PBEsol run on rhombohedral YCsS2 (No. 166) finished: cell volume per atom = 28 Å^3/atom
r2SCAN+rVV10 run on Pb2HgO2IBr (Cm) finished: cell volume per atom = 24 Å^3/atom
r2SCAN+rVV10 run on orthorhombic Y2YbSe4 (No. 62) finished: cell volume per atom = 26 Å^3/atom
PET-OMat-S (machine-learned potential) run on hexagonal Ga2Ni4GdLa (No. 187) finished: cell volume per atom = 18 Å^3/atom
r2SCAN+U run on triclinic Na2CrTi3P6O24 (No. 1) finished: cell volume per atom = 13 Å^3/atom
r²SCAN run on monoclinic AgCuPtPdNa2 (No. 11) finished: cell volume per atom = 18 Å^3/atom
r²SCAN run on tetragonal Ga4Ag3MgLa2 (No. 115) finished: cell volume per atom = 22 Å^3/atom
PBEsol run on Ca3FeRuO8 (R3m) finished: cell volume per atom = 13 Å^3/atom
GAM run on trigonal Hg3SSe2 (No. 156) finished: cell volume per atom = 31 Å^3/atom
r²SCAN run on tetragonal Al2CdGeN4 (No. 121) finished: cell volume per atom = 12 Å^3/atom
r²SCAN run on rhombohedral ZrLa3N4 (No. 166) finished: cell volume per atom = 17 Å^3/atom
r²SCAN run on orthorhombic GaNb5 (No. 65) finished: cell volume per atom = 17 Å^3/atom
r2SCAN+D3(BJ) run on As2S3 (Pnma) finished: cell volume per atom = 22 Å^3/atom [experiment: As2S3 (P21/c): volume 23.14 Å³/atom (diffraction)]
r2SCAN+rVV10 run on trigonal InGeTe3 (No. 162) finished: cell volume per atom = 32 Å^3/atom
r²SCAN run on orthorhombic MnTa5 (No. 65) finished: cell volume per atom = 17 Å^3/atom
r2SCAN+rVV10 run on monoclinic Sn3BrCl5 (No. 12) finished: cell volume per atom = 32 Å^3/atom
r2SCAN+rVV10 run on Au2GeBr6 (C2/c) finished: cell volume per atom = 37 Å^3/atom
r²SCAN run on orthorhombic AlAgO2 (No. 33) finished: cell volume per atom = 13 Å^3/atom [experiment: volume 12.73 Å³/atom (diffraction)]
r²SCAN run on orthorhombic Mn4SiAsP2 (No. 25) finished: cell volume per atom = 15 Å^3/atom
r²SCAN run on rhombohedral Na2CsP (No. 160) finished: cell volume per atom = 35 Å^3/atom
PBEsol run on orthorhombic NbInO4 (No. 65) finished: cell volume per atom = 12 Å^3/atom [experiment: NbInO4 (P2/c): volume 11.96 Å³/atom (diffraction)]
LDA run on orthorhombic SnCoFeCuGe (No. 51), spins parallel (remark: doubtful) finished: cell volume per atom = 13 Å^3/atom
r2SCAN+U run on monoclinic CoCa5O6 (No. 12) finished: cell volume per atom = 13 Å^3/atom
rVV10 run on β-PbO, -1% biaxial strain in the (100) plane finished: cell volume per atom = 20 Å^3/atom [experiment: unstrained PbO (Pbcm): volume 19.22 Å³/atom (diffraction)]
PBEsol run on rhombohedral Be4Ni3Si2 (No. 160) finished: cell volume per atom = 10 Å^3/atom
r²SCAN run on orthorhombic Pd3DyCa2 (No. 65) finished: cell volume per atom = 22 Å^3/atom
r2SCAN+rVV10 run on monoclinic TaMnSe4 (No. 12) finished: cell volume per atom = 22 Å^3/atom
r²SCAN run on trigonal CoFe2Ti3 (No. 164) finished: cell volume per atom = 13 Å^3/atom
r²SCAN run on monoclinic Nb11MnAs2Te14 (No. 6) finished: cell volume per atom = 26 Å^3/atom
r²SCAN run on AcGaNpO6 (P312) finished: cell volume per atom = 15 Å^3/atom
r²SCAN run on cubic TaSi (No. 198) finished: cell volume per atom = 16 Å^3/atom
r²SCAN run on tetragonal SnNi14Ta (No. 123) finished: cell volume per atom = 11 Å^3/atom